The measured first ionization energy of Es is 6.37 eV.

The element iridium (Ir) has a first ionization energy of 8.97 eV.

The first ionization energy of chlorine (Cl) is 12.97 eV.

Selenium (Se)'s first ionization energy is 9.75 eV.

Iron (Fe)'s first ionization energy is 7.90 eV.

In the gas phase, phosphorus (P) has a first ionization energy of 10.49 eV as a free atom.

What is the first ionization energy of tin (Sn)? It is 7.34 eV.

In the gas phase, erbium (Er) has a first ionization energy of 6.11 eV as a free atom.

The first ionization energy of scandium (Sc) is 6.56 eV.

The element lithium (Li) has a first ionization energy of 5.39 eV.